{"compound": "a-W0.6Zr0.4", "method": "r2SCAN", "remark": "a learned potential made the glass", "Kubo-Greenwood resistivity at 300 K [μΩ cm]": 152}
{"compound": "non-crystalline Sn0.47Zn0.3Zr0.23O1.7", "method": "r2SCAN+rVV10", "remark": "a learned potential made the glass; this method failed its lab check; its conductivities tend to be low", "Allen-Feldman thermal conductivity (600 K) [W/(m K)]": 1.02}
{"compound": "R-3c Al2O3(0001) on P63/mmc Ru(0001)", "method": "r2SCAN+rVV10", "remark": "this method missed its lab check", "electronic permittivity of the film along the normal": 3.09}
{"compound": "orthorhombic Mg3Rh5Si6", "space_group": "Pmmn", "method": "r2SCAN", "interband ε2 (0.5 eV)": 72, "interband ε2 (0.75 eV)": 51, "interband ε2 (1 eV)": 35, "interband ε2 (1.25 eV)": 30, "interband ε2 (1.5 eV)": 23, "interband ε2 (2 eV)": 15}
{"compound": "triclinic C10H12N2OS2", "space_group": "P-1", "method": "r2SCAN+rVV10", "energy above hull [meV/atom]": 236, "cohesive energy [eV/atom]": 4.65, "density [g/cm³]": 1.47}
{"compound": "monoclinic WO2", "method": "r2SCAN+U", "density [g/cm³]": 10.46, "experiment": "density = 10.8 g/cm³ (monoclinic, 298 K)"}
{"compound": "Ta6S", "space_group": "P-1", "method": "r2SCAN", "elastic constant (C11) [GPa]": 287, "elastic constant (C12) [GPa]": 166, "elastic constant (C13) [GPa]": 137, "elastic constant (C22) [GPa]": 335, "elastic constant (C23) [GPa]": 153, "elastic constant (C33) [GPa]": 343}
{"compound": "orthorhombic Mn3Fe", "space_group": "Cmcm", "method": "r2SCAN", "interband ε2 (3 eV)": 19, "interband ε2 (5 eV)": 7.0}
{"compound": "monoclinic IrPt3Ge4", "space_group": "Pm", "method": "r2SCAN", "interband ε2 (0.5 eV)": 37, "interband ε2 (0.75 eV)": 20, "interband ε2 (1 eV)": 18, "interband ε2 (1.25 eV)": 17, "interband ε2 (1.5 eV)": 20, "interband ε2 (2 eV)": 18}
{"compound": "orthorhombic Pd4Ag2AlGa", "space_group": "Pmmm", "system": "superlattice with 1/1 periodicity", "method": "r2SCAN", "density [g/cm³]": 10.13, "mean distance to the nearest neighbour [Å]": 2.649, "lattice constant a [Å]": 2.927, "lattice constant b [Å]": 5.847, "lattice constant c [Å]": 7.069, "mean distance from Ga to its 12 nearest neighbours [Å]": 2.697}
{"compound": "VW2", "space_group": "C2/m", "method": "SevenNet-0 (machine-learned potential)", "formation energy [eV/atom]": -0.18}
{"compound": "C12H10Hg", "space_group": "P21/c", "method": "r2SCAN+rVV10", "energy above hull [meV/atom]": 218, "cohesive energy [eV/atom]": 4.99, "density [g/cm³]": 2.59, "formation energy with spin-orbit coupling [eV/atom]": 0.075}
{"compound": "TaVGe", "space_group": "Imma", "method": "rVV10", "density of states within about 0.2 eV of the Fermi level [states/eV per atom]": 0.738}
{"compound": "tetragonal Mg5Bi2Sb8", "space_group": "I4122", "system": "temperature: 900, bands: hse06, carriers: electrons, doping: 19", "method": "perturbation theory (r2SCAN)", "electronic permittivity, as AMSET was given it": 15.1}
{"compound": "SrLaNiO4", "space_group": "Cmcm", "method": "r2SCAN+U", "rms displacement at 298 K (Sr, a) [Å]": 0.074, "rms displacement at 298 K (Sr, b) [Å]": 0.064, "rms displacement at 298 K (Sr, c) [Å]": 0.075, "rms displacement at 298 K (La, a) [Å]": 0.076, "rms displacement at 298 K (La, b) [Å]": 0.060, "rms displacement at 298 K (La, c) [Å]": 0.073}
{"compound": "monoclinic Na4PbSi2Se6", "space_group": "C2", "method": "r2SCAN+rVV10", "mean Bader charge (Na) [e]": 0.86, "mean Bader charge (Pb) [e]": 0.98, "mean Bader charge (Si) [e]": 1.68, "mean Bader charge (Se) [e]": -1.30}
{"compound": "tetragonal HfZr4C4", "space_group": "I4/m", "method": "r2SCAN", "elastic constant (C16) [GPa]": 3.9}
{"compound": "tetragonal Hf2VZn", "space_group": "P4/mmm", "method": "r2SCAN", "largest spin moment within a sphere [μB]": 2.26}
{"compound": "Y2Cu2O5", "space_group": "C2/m", "method": "r2SCAN", "remark": "without LO-TO splitting", "highest zone-center phonon frequency [cm-1]": 641}
{"compound": "tetragonal Ag6GeO4(SeO4)", "space_group": "I41/amd", "method": "r2SCAN+rVV10", "shear modulus [GPa]": 24, "Young's modulus [GPa]": 65}
{"compound": "orthorhombic Lu2TiO5", "space_group": "Cmcm", "method": "r2SCAN", "remark": "has imaginary modes", "electronic permittivity": 4.18, "refractive index": 2.04, "birefringence": 0.067, "reflectance below the gap": 0.118, "electronic polarisability [Å³ per formula unit]": 13.6, "highest polar longitudinal frequency [cm-1]": 813}
{"compound": "triclinic V4(P4O13)(PO4)(P2O7)", "space_group": "P-1", "method": "r2SCAN+U", "bulk modulus [GPa]": 95}
{"compound": "monoclinic Na2MgMnO4", "space_group": "P2/m", "method": "r2SCAN+U", "bulk modulus [GPa]": 123}
{"compound": "Rb2SrCuF6", "space_group": "I4/mmm", "method": "r2SCAN shifted to the HSE06 gap", "refractive index at long wavelengths": 1.44, "electronic permittivity": 2.07, "refractive index at 589 nm": 1.44, "birefringence at long wavelengths": 0.012, "birefringence at 589 nm": 0.012, "Abbe number": 100}
{"compound": "rhombohedral Sr6YAl(BO3)6", "space_group": "R-3", "system": "at T = 300 K", "method": "r2SCAN", "lattice thermal conductivity within one 100 nm grain (a) [W/(m K)]": 1.9, "lattice thermal conductivity within one 100 nm grain (b) [W/(m K)]": 1.9, "lattice thermal conductivity within one 100 nm grain (c) [W/(m K)]": 2.0}
{"compound": "tetragonal Cs2GaF5", "space_group": "P4/mmm", "method": "r2SCAN", "field gradient Vzz (Cs) [×10²¹ V/m²]": 9.11, "field gradient's asymmetry (Cs)": 0.71, "quadrupole coupling size (Cs) [MHz]": 0.755, "highest NQR line (Cs) [MHz]": 0.153, "field gradient Vzz (Ga) [×10²¹ V/m²]": 9.15, "field gradient's asymmetry (Ga)": 0.00}
{"compound": "hexagonal Hf2Nb4SnC2P3", "space_group": "P-6m2", "method": "r2SCAN", "formation energy [eV/atom]": -0.95}
{"compound": "Li4RhIrO6", "space_group": "C2", "method": "r2SCAN", "mean Bader charge (Li) [e]": 0.91, "mean Bader charge (Rh) [e]": 1.41, "mean Bader charge (Ir) [e]": 1.86, "mean Bader charge (O) [e]": -1.15}
{"compound": "gamma-TaNO", "system": "-1.5% [001] uniaxial strain", "method": "SCAN+rVV10", "computed smallest direct gap [eV]": 2.761, "experiment": "unstrained TaNO (C2/m): smallest direct gap = 2.59 eV (powder, optical)"}
{"compound": "Au5Sn", "space_group": "R32", "system": "Y substituting for Au (next to 10 Au and 2 Sn), 1 in 20", "method": "HSE03", "density of states within about 0.4 eV of the Fermi level [states/eV per atom]": 0.278}
{"compound": "rhombohedral TaNbV2O6", "space_group": "R3", "method": "r2SCAN+U", "hole mass (in the ab plane) [m_e]": 4.7, "hole mass (along c) [m_e]": 2.3}
{"compound": "NbSnS2Se2", "space_group": "P-3m1", "system": "-1.2% biaxial strain in the (0001) plane", "method": "HSE06+D3(BJ)", "lowest optical phonon at the zone centre (negative if imaginary) [cm⁻¹]": 37.64}